First-principles data

| crystal | symmetry | theory | result | measured |
|---|---|---|---|---|
| magnesium telluride (MgTe) | Fm-3m | r²SCAN+rVV10 | mean atomic volume 26.0 Å³/atom | MgTe (P63mc): volume 32.42 Å³/atom (diffraction) |
| C$_{10}$H$_{17}$NO$_{5}$S | P-1 | r²SCAN+rVV10 | ΔH$_{f}$ -0.36 eV atom⁻¹ | - |
| BaMgAu2In2 | P-3m1 | GGA-PBEsol | lowest zone-centre optic mode frequency (negative when imaginary) 42.49 cm^-1 | - |
| NiPdZn2 | P4/mmm | r2SCAN meta-GGA | C$_{11}$ 241 GPa; C$_{12}$ 111 GPa; C$_{13}$ 152 GPa; C$_{33}$ 180 GPa; C$_{44}$ 101 GPa; C$_{66}$ 73.3 GPa | - |